crystal	space group	case	functional	remark	result	observed
CaIrPd	Imma, no. 74	-	HSE06	-	calculated VBM–CBM gap 0.0 eV	-
BaAg<sub>2</sub>SiTe<sub>2</sub>Se<sub>2</sub>	C2, no. 5	-	HSE06 + spin-orbit coupling	-	S<sub>undoped</sub>(600 K) 81 μV/K; S<sub>undoped</sub>(900 K) 62 μV/K	-
Cs<sub>2</sub>NaFeCl<sub>6</sub> double perovskite	-	+0.75% shear strain between [001] and [110]	HSE06	without LO-TO splitting	ω<sub>max</sub>(Γ) 286 1/cm	unstrained Cs2NaFeCl6 (Fm-3m): highest zone-centre phonon 299.7 cm⁻¹ (single crystal, 110 K, polarised Raman scattering)
Sr<sub>4</sub>Tl<sub>2</sub>Ge<sub>2</sub>BiAs	Pm, no. 6	-	r2SCAN	doubtful: it includes the strain energy of another functional's geometry	enthalpy of formation -0.7 eV atom⁻¹	-
CaAl<sub>2</sub>Te<sub>4</sub>	Cccm, no. 66	-	TASK	-	electron effective mass 0.35 m₀	-
yttrium monotelluride contact on H-terminated diamond(110)	-	-	r2SCAN with HSE06 band edges	this method failed its lab check	Schottky barrier Φ<sub>n</sub> 4.90 eV; Schottky barrier Φ<sub>p</sub> 0.40 eV	-
amorphous ZrO2	-	C on Zr's site, mean over sites, Fermi level at the valence band's top, against graphite and ω-Zr	r2SCAN	the same calculation in HSE06 failed its lab check; a learned potential made the glass	formation energy in charge state +1 7.69 eV; formation energy in charge state 0 8.13 eV; formation energy in charge state -1 12.01 eV; formation energy in charge state -2 14.81 eV	-
LaFeAl<sub>9</sub>	P6<sub>3</sub>/mmc, no. 194	-	r2SCAN	-	volume-specific absorption cross-section σ<sub>abs</sub>/V of a small sphere in H₂O (400–700 nm) 11 μm²/μm³; volume-specific absorption cross-section σ<sub>abs</sub>/V of a small sphere in H₂O (700–1350 nm) 3.1 μm²/μm³	-
NiGa(BO<sub>3</sub>)<sub>2</sub>	P-1, no. 2	-	r2SCAN+U	-	energy above hull (E<sub>hull</sub>) 60 meV/atom; D<sub>calc</sub> 4.81 g cm⁻³	-
Ta5W5Mo2	C2/m	-	r2SCAN	-	ε<sub>2</sub>^inter(0.5 eV) 65; ε<sub>2</sub>^inter(0.75 eV) 57; ε<sub>2</sub>^inter(1 eV) 36; ε<sub>2</sub>^inter(1.25 eV) 31; ε<sub>2</sub>^inter(1.5 eV) 27; ε<sub>2</sub>^inter(2 eV) 22	-
Ho2CF2	P-3m1	-	r2SCAN	-	α<sub>e</sub> 1.50; e⁻ polaron binding energy 91 meV; electron polaron effective mass 0.72 m₀; average energy of the polar longitudinal-optic modes 60 meV	-
Rb<sub>2</sub>Cd<sub>2</sub>O<sub>3</sub>	P2<sub>1</sub>/c, no. 14	-	r2SCAN	-	energy above hull (E<sub>hull</sub>) 0.0 meV/atom; cohesive energy of the solid 2.99 eV atom⁻¹; D<sub>calc</sub> 5.42 g cm⁻³	-
Si<sub>0.52</sub>Al<sub>0.37</sub>Sc<sub>0.11</sub>O<sub>1.76</sub> glass	-	-	a learned potential	-	mass density ρ<sub>m</sub> 2.553 g cm⁻³; number density 73.564 atoms/nm³; coordination number averaged over all cations 4.272	-
CaLa<sub>3</sub>Ir<sub>2</sub>	Ibam, no. 72	-	r2SCAN	-	V/N 30 A^3/atom	-
Sc<sub>3</sub>Co<sub>8</sub>Cu	R3m, no. 160	-	r2SCAN	-	D(E<sub>F</sub>) 0.90 per eV per atom	-
Ca7Ge2NbN9	P21/m	neutral Ca vacancy, site 2e at 0.09 0.25 0.2, Ca-rich	r2SCAN	-	formation energy without structural relaxation 6.72 eV; net moment change 1.9 μB	-
Ba<sub>2</sub>ZnGa	Imm2, no. 44	-	HSE06	doubtful	electronic density of states near the Fermi level (within about 0.2 eV) 0.462 states/eV per atom	-
Ba4NiO6	R-3c	-	r2SCAN+U	-	rms atomic displacement of barium per Cartesian direction at 0 K 0.037 Å; rms atomic displacement of nickel per Cartesian direction at 0 K 0.036 Å; rms atomic displacement of oxygen per Cartesian direction at 0 K 0.060 Å	-
K<sub>2</sub>CdSn	Cmcm, no. 63	-	r2SCAN	-	energy above hull (E<sub>hull</sub>) 0.0 meV/atom; cohesive energy of the solid 1.80 eV atom⁻¹; D<sub>calc</sub> 3.39 g cm⁻³; ΔH<sub>f</sub> (incl. SOC) -0.295 eV atom⁻¹	-
NaMgMnBr<sub>5</sub>	C2/c, no. 15	-	r2SCAN+U+rVV10	-	average Bader volume of Na 11.5 Å³; average Bader volume of Mg 6.0 Å³; average Bader volume of Mn 14.7 Å³; average Bader volume of Br 39.9 Å³	-
Zn<sub>5</sub>Se<sub>4</sub>S	R3m, no. 160	Tm on the Zn site (Tm<sub>Zn</sub>), site 3a at 0 0 0	HSE06	4f levels left out	(+/0) thermodynamic transition level above the valence band edge 2.43 eV; (+/0) thermodynamic transition level below the conduction band edge 0.02 eV	-
Sr2MnSnCl8	P2/m	-	r2SCAN+U+rVV10	-	Bader partial charge averaged over Sr sites 1.63 e; Bader partial charge averaged over Mn sites 1.48 e; Bader partial charge averaged over Sn sites 1.38 e; Bader partial charge averaged over Cl sites -0.76 e	-
W2Si	P-31m	-	mBEEF	-	electronic density of states near the Fermi level (within about 0.4 eV) 0.431 states/eV per atom	-
C12H4P2Se2	P-1	at 6 GPa	r2SCAN+D3(BJ)	doubtful: the cell isn't fully relaxed	V/N 11 A^3/atom	-